DFT results

[DFT (PBEsol)] MnPPd4Pt [P4/mmm]: plasma frequency of the majority-spin carriers = 3.8 eV, majority-spin DOS at E_F = 0.23 per eV per atom, majority-spin electron–phonon coupling constant λ = 0.18, majority-spin transport electron-phonon coupling constant = 0.19, Drude plasma energy ħω_p in the minority-spin channel = 2.3 eV, Fermi-level DOS of minority-spin electrons = 0.063 per eV per atom
[r²SCAN shifted to the HSE06 gap] Ag2Al2S6Sn [C2/m]: refractive index in the long-wavelength limit = 2.42, ε_∞ = 5.86, index of refraction at 589 nm = 2.56, static electronic birefringence = 0.084, birefringence at 589 nm = 0.080, direct absorption onset at α = 1 μm⁻¹ = 3.04 eV
[DFT (r2SCAN)] Al3N4Ta [P63/mmc]: enthalpy of formation = -1.42 eV/atom
[r²SCAN+SOC] BrNO [P21/c]: valence-band spin splitting Δ_v = 0.00 meV, valence-band spin-splitting constant = 0.00 eV Å, spin-splitting energy ΔE (CB) = 0.00 meV, k-linear conduction-band spin-splitting coefficient = 0.00 eV Å
[DFT (PBE)] BrFeO5Te2 [P21/c]: enthalpy of formation = -0.96 eV/atom
[r²SCAN with HSE06 band edges] enargite-type Cu3PS4, Cu vacancy defect (Vac_Cu), Wyckoff 2a (0, 0.15, 0), at the chemical potential limit that most favors the defect: defect formation energy of the 0 charge state for E_F at the valence band edge = 0.35 eV, defect formation energy of the -1 charge state for E_F at the valence band edge = 0.46 eV
[DFT (r2SCAN)] PdTl [P63/mmc]: average volume per atom = 19.8 Å^3/atom
[r²SCAN+U] CuF6Np [P-1]: principal EFG component V_zz at the Cu site = -24.0 ×10²¹ V/m², Cu quadrupolar asymmetry parameter η_Q = 0.03, Cu NQCC (absolute value) = 127 MHz, max. NQR freq. (Cu) = 63.7 MHz
[DFT (r2SCAN)] B3Cr5 [I4/mcm], 12 GPa: average volume per atom = 8.7 Å^3/atom [experiment: B3Cr5 (I4/mcm) at ambient pressure: volume = 9.91 Å³/atom (diffraction)]
[r²SCAN+rVV10 with HSE06 band edges] ordered Mg0.5Zn0.5Te [P-4m2], Mg vacancy defect (Vac_Mg), at the chemical potential limit most favorable to the defect (remark: further charges may be stable): formation energy ΔE_f with the Fermi level at the center of the bandgap = 1.08 eV
[r²SCAN+U] NiSnF6 [C2/m]: avg. Bader charge (Ni) = 1.56 e, avg. Bader charge (Sn) = 2.88 e, avg. Bader charge (F) = -0.74 e
[DFT (r2SCAN)] CTa2 [P-31m]: stiffness matrix element C11 = 470 GPa, stiffness matrix element C12 = 197 GPa, stiffness matrix element C13 = 173 GPa, stiffness matrix element C33 = 518 GPa, stiffness matrix element C44 = 157 GPa, stiffness matrix element C15 = -20.7 GPa
[DFT (r2SCAN)] CuIr2Ti3 [Cmmm]: stiffness matrix element C44 = 94.9 GPa, stiffness matrix element C55 = 97.1 GPa, stiffness matrix element C66 = 28.6 GPa
[SCAN+rVV10] Ca4S5Se3Zn4 [P3m1]: hole effective mass (harmonic mean over directions) = 0.568 m_0
[r²SCAN+SOC] MgBeTe2 [Pmn21], holes: peak thermoelectric power factor per relaxation time at 300 K = 5.0 ×10¹⁰ W/(m K² s), peak thermoelectric power factor per relaxation time at 600 K = 15 ×10¹⁰ W/(m K² s), peak thermoelectric power factor per relaxation time at 900 K = 27 ×10¹⁰ W/(m K² s)
[HSE06+SOC] Cu3SbS3 [P212121]: ratio of a-axis electrical conductivity to relaxation time at 900 K without doping = 8e-05 ×10¹⁸ per Ω m s, σ_b/τ (undoped, 900 K) = 3.8e-05 ×10¹⁸ per Ω m s, σ_c/τ (undoped, 900 K) = 8.8e-05 ×10¹⁸ per Ω m s
[an estimate of Ce³⁺'s light (r²SCAN+U ΔSCF and a learned potential's force constants, scaled to measurement)] Ba4HfO6 [R-3c]: estimated photon energy of 5d → 4f emission from trivalent cerium = 1.92 eV
[DFT (PBEsol)] As2BIn4PSb2 [Cm], -2.4% isotropic strain within the (001) plane: strain energy E_s = 10.05 meV per atom, average in-plane stress (tensile positive) = -2.593 GPa
[r²SCAN+SOC] MnCo2 [P-3m1]: Co orbital moment for magnetization along the c axis = 0.073 μ_B, orbital moment μ_L of Co for spins parallel to the a axis = 0.069 μ_B
[hybrid DFT (HSE06)] beta-PtO2 [Pnnm], -3% uniaxial strain along [001]: calculated VBM–CBM gap = 1.95 eV [experiment: PtO2 (P-3m1): band gap = 1.3 eV (film, optical)]
[r²SCAN+rVV10] monolayer BiOI on Nb(110) (remark: the sheet didn't stay whole): ideal work of separation (unrelaxed) = 0.975 J m⁻², monolayer–substrate separation = 2.553 Å, contact work function = 4.606 eV, vacuum level shift on adding the 2D layer = -0.456 eV
[DFT (r2SCAN)] Ba4O19Sb6 [I23]: formation energy relative to the convex hull = 0.0 meV per atom, crystal binding energy relative to isolated atoms = 4.82 eV/atom, mass density = 6.02 g/cm3, formation energy per atom including spin-orbit coupling = -2.139 eV/atom
[DFT (r2SCAN)] S2Sc9 [Cmc21]: average volume per atom = 21.2 Å^3/atom
[DFT (PBEsol)] Ba2O3Zn [Pnma]: calculated VBM–CBM gap = 2.53 eV
[DFT (r2SCAN)] Ba4Mo3O10 [I4/mmm]: average volume per atom = 14.3 Å^3/atom
[r²SCAN+rVV10] BeMgS3Zn [R3m]: mass density = 2.89 g/cm3, energy relative to competing phases = 103 meV per atom, crystal binding energy relative to isolated atoms = 3.97 eV/atom
[r²SCAN+rVV10] Cs2PaNp2S6 [C2/m]: formation energy relative to the convex hull = 12 meV per atom, crystal binding energy relative to isolated atoms = 5.27 eV/atom, mass density = 5.38 g/cm3, formation energy per atom including spin-orbit coupling = -1.898 eV/atom
[DFT (r2SCAN)] Ti2VC3 [Immm]: avg. Bader charge (Ti) = 1.78 e, avg. Bader charge (V) = 1.64 e, avg. Bader charge (C) = -1.73 e
[r²SCAN+rVV10] cubic ScPt(110)/orthorhombic InOF(011) stack: minimum distance across the interface d_min = 1.95 Å, interface dipole potential = -0.850 eV
[DFT (r2SCAN)] YPt4GaAl2 [R-3m]: average volume per atom = 16.9 Å^3/atom
[DFT (r2SCAN)] Ge2O6Ti [C2/c], T = 300 K: constant-volume volumetric heat capacity ρc_v = 2.28 MJ/(m³ K), cubic anharmonic force as a percentage of the harmonic force at classical thermal displacements = 15
[DFT (r2SCAN)] As2CoHfY(10-13) [P63mc], treated as non-magnetic (remark: may be polar): specific surface energy = 1.57 J m⁻²